When AgCu$_2$PSe$_4$ in Pmn2$_1$ (temperature: 300) is calculated with DFT-r2SCAN, the share of the heat-carrying phonons' scattering that is by four-phonon collisions at 300 K by the Boltzmann equation in r2SCAN is 22 % and the free path beyond which half of the heat is carried at 300 K by the Boltzmann equation in r2SCAN is 33.4 nm.

When ordered Sn$_{0.125}$Ge$_{0.875}$Te in Cm is calculated with rVV10, the theoretical smallest direct gap is 0.542 eV.

When Ru$_3$Ir$_3$Pt$_2$P$_4$ in P$\bar{4}$3m is calculated with DFT-r2SCAN, the density is 13.50 g/cm³, the energy above competing phases is 47 meV/atom, the cohesive energy is 5.91 eV/atom and the states at Fermi level is 0.47 per eV per atom.

We ran r²SCAN+U on V$_2$O$_3$ in P$\bar{1}$ and found that its volume is 10.4 Å³ per atom. Experimentally, V2O3 (R-3c) has a volume of 9.91 Å³/atom (diffraction).

When Li3As in P63/mmc (+3% uniaxial strain along [0001]) is calculated with PET-OMat-S (machine-learned potential), the volume is 16.5 Å³ per atom. In the lab, unstrained Li3As (P63/mmc) shows a volume of 16.27 Å³/atom (diffraction).

When La$_6$Co$_{13}$Sb in I4/mcm is calculated with DFT-r2SCAN, the largest atomic moment is 1.89 μB, the magnetisation is 0.63 T, the size of the spin polarisation at Fermi level is 40 % and the lead of parallel spins over the best other order is 13 meV per magnetic atom.

We ran DFT-r2SCAN on Cd$_2$Mn$_3$O$_8$ in R$\bar{3}$m and found that its density is 5.83 g/cm³, its energy above competing phases is 22 meV/atom and its cohesive energy is 4.49 eV/atom.

We ran DFT-PBE on ScGa$_3$O$_6$ in R3 and found that its theoretical band gap is 3.03 eV.